Computed values

Q: What does DFT (r2SCAN) give for Ta₄CP₂ [P6̄2m]?
A: The field gradient Vzz (C) is 0.23 ×10²¹ V/m² and the field gradient's asymmetry (C) is 0.97.

Q: What does r2SCAN+rVV10 give for Ni(SCN)₂ (nickel dithiocyanate) [C2/m]?
A: The mean field temperature is 101 K, the Curie Weiss temperature is 75 K, the magnon bandwidth is 47 meV, the fastest magnon speed is 5.3 km/s and the slowest magnon speed is 0.61 km/s.
When it is measured, the Curie-Weiss temperature is 29 K (from the magnetic susceptibility, on a powder).

Q: What does DFT (r2SCAN) give for Ru₄O₃F₉ [P1]?
A: The elastic constant (C45) is -5.4 GPa, the elastic constant (C46) is 5.7 GPa and the elastic constant (C56) is -39.5 GPa.

Task: estimate the HSE06 with r2SCAN's spin-orbit shift result for PtSTe on ZrSSe (remark: unreliable, as it has next to no gap).
Answer: calculated lower sheet's gap 1.38 eV and calculated upper sheet's gap 1.23 eV

Q: What does DFT (r2SCAN) give for Ca₃Li₄O₅ [R3̄m]?
A: The density is 2.88 g/cm³, the energy above competing phases is 15 meV/atom and the cohesive energy is 4.82 eV/atom.

Task: estimate the HSE06+SOC result for holes in In2SiTe6 [C2/c].
Answer: highest power factor over relaxation time (300 K) 12 ×10¹⁰ W/(m K² s), highest power factor over relaxation time (600 K) 18 ×10¹⁰ W/(m K² s) and highest power factor over relaxation time (900 K) 20 ×10¹⁰ W/(m K² s)

Q: What does DFT (r2SCAN) give for Al₃CuMg [P2₁/m]?
A: The plasma frequency is 6.48 eV, the rms Fermi velocity is 9.36 ×10⁵ m/s, the resistivity times mean free path is 11.9 ×10⁻¹⁶ Ω m², the lowest plasma frequency is 5.50 eV, the highest plasma frequency is 7.09 eV and the resistivity times mean free path along best axis is 10.0 ×10⁻¹⁶ Ω m².

Task: estimate the DFT (LDA) result for Ba2AlBiO6 [Fm-3m].
Answer: calculated band gap 0.00 eV

Task: estimate the r2SCAN+rVV10 result for rhombohedral AgScO₂(011̄2) on top of cubic BaSnO₃(100).
Answer: work of separation 1.23 J/m², shortest distance across 2.06 Å and interface dipole 0.194 eV

Task: estimate the r2SCAN+rVV10 with HSE06 band edges result for substitutional vanadium on the Mg site in MgGeTe₂ [R3̄m].
Answer: transition level above valence band (+1/0) 0.18 eV and transition level below conduction band (+1/0) 0.45 eV

Task: estimate the r2SCAN+rVV10 with HSE06 band edges result for P6422 TaSi2(0001) on P4/nmm LaCuOS(102), fit 3 (remark: this method failed a lab check: a barrier's change between two metals on one substrate).
Answer: electron barrier 1.43 eV and hole barrier 1.43 eV

Q: What does DFT (r2SCAN) give for a (110)-oriented CuTiHf surface [P4/nmm] (10.8 Å thin film)?
A: The calculated band gap is 0.00 eV.

Task: estimate the LAK result for VCoS₃ [P2₁/m].
Answer: density of states within about 0.4 eV of the Fermi level 0.429 states/eV per atom

Q: What does DFT (r2SCAN) give for CsCl-type AgLi?
A: The shear modulus is 13 GPa and the Young's modulus is 36 GPa.

Q: What does HSE06+D3 give for PoSe₂ [C2/m]?
A: The volume is 27.1 Å³ per atom.

Q: What does r2SCAN+rVV10 give for C₁₄H₁₅N₃ [Cc]?
A: The mean electron mass is 5.20 electron masses.

Task: estimate the r2SCAN+rVV10 result for cubic Lu₂O₃(100) on top of cubic SrO(100).
Answer: work of separation 1.36 J/m², shortest distance across 2.06 Å and interface dipole 0.06 eV

Q: What does mBEEF give for Mg5IrPt4 [P4/mmm] (remark: doubtful)?
A: The density of states within about 0.4 eV of the Fermi level is 0.356 states/eV per atom.

Task: estimate the DFT (r2SCAN) result for LuAlO₃ (lutetium orthoaluminate) [R3̄c].
Answer: density 8.41 g/cm³
Measurements on LuAlO3 (perovskite, Pnma) find a density of 8.34 g/cm³ (single crystal).

Task: estimate the a hydrogen-like model (on r2SCAN's band mass) result for a H interstitial in NaInO₂ (sodium indate) [R3̄m] (remark: a hydrogen-like estimate).
Answer: defect's donor level, below the conduction-band bottom 0.05 eV and defect's deepest level, from the nearer band edge 0.05 eV

Q: What does LAK give for In2MoO6 [I-42m]?
A: The volume is 13.2 Å³ per atom.

Q: What does r2SCAN+rVV10 give for FeY₇I₁₂ [R3̄]?
A: The energy above hull is 0.0 meV/atom, the cohesive energy is 4.00 eV/atom, the density is 5.02 g/cm³ and the formation energy with spin-orbit coupling is -1.347 eV/atom.

Task: estimate the rVV10 result for a sheet of CdAt2 [R-3m] (4 layers).
Answer: cleavage energy 0.31 J/m²

Q: What does r2SCAN+rVV10 give for PdBr₃ [C2/c]?
A: The energy above hull is 0.0 meV/atom, the cohesive energy is 2.57 eV/atom and the density is 5.52 g/cm³.

Task: estimate the DFT (r2SCAN) result for TaS [P-6m2].
Answer: elastic constant C13 150.3 GPa, elastic constant C33 380.2 GPa, elastic constant C44 115.5 GPa, Poisson's ratio (Hill average) 0.291, longitudinal speed of sound in a polycrystal 5.473 km/s and transverse speed of sound in a polycrystal 2.974 km/s

Q: What does r2SCAN with HSE06 band edges give for Rb on Li's site in Rb2Li2SiO4 [P-1] (site 2i at 0.2 0.59 0.42)?
A: The unpaired electrons (charge +1) is 1 and the unpaired electrons (charge 0) is 0.00.

Task: estimate the r2SCAN+rVV10 result for GaMg₂AgSe₄ [I4̄2m].
Answer: rms displacement along one axis at 0 K (Ag) 0.055 Å, rms displacement along one axis at 0 K (Mg) 0.061 Å, rms displacement along one axis at 0 K (Ga) 0.045 Å and rms displacement along one axis at 0 K (Se) 0.046 Å

Q: What does derived from the RPA on formation and cohesion (on r2SCAN's orbitals) give for cheremnykhite (V₂Zn₃Pb₃TeO₁₄)?
A: The formation energy per O atom by the RPA is -2.95 eV.

Q: What does DFT (PBEsol) give for a neutral Ir-on-Co antisite defect in Ga₂CoIr [Fm3̄m] (simulation box of 32 atoms)?
A: The density of states within about 0.4 eV of the Fermi level is 0.457 states/eV per atom, the spin polarisation near the Fermi level is 10.61 % and the largest spin moment on one atom is 0.531 μB.

Task: estimate the DFT (r2SCAN) result for Ca2Zn5Al [Cmcm].
Answer: states at the Fermi level per eV per atom of its element (Ca 3d) 0.66, states at the Fermi level per eV per atom of its element (Zn 3d) 0.008 and states at the Fermi level per eV per atom of its element (Al 3p) 0.76

Q: What does DFT (r2SCAN) give for the (001) surface of Ni5AlP [P4/mmm] (no spin)?
A: The work function is 5.32 eV.

Task: estimate the DFT (r2SCAN) result for a (001)-oriented TiErGe surface [P4/nmm].
Answer: work function 2.80 eV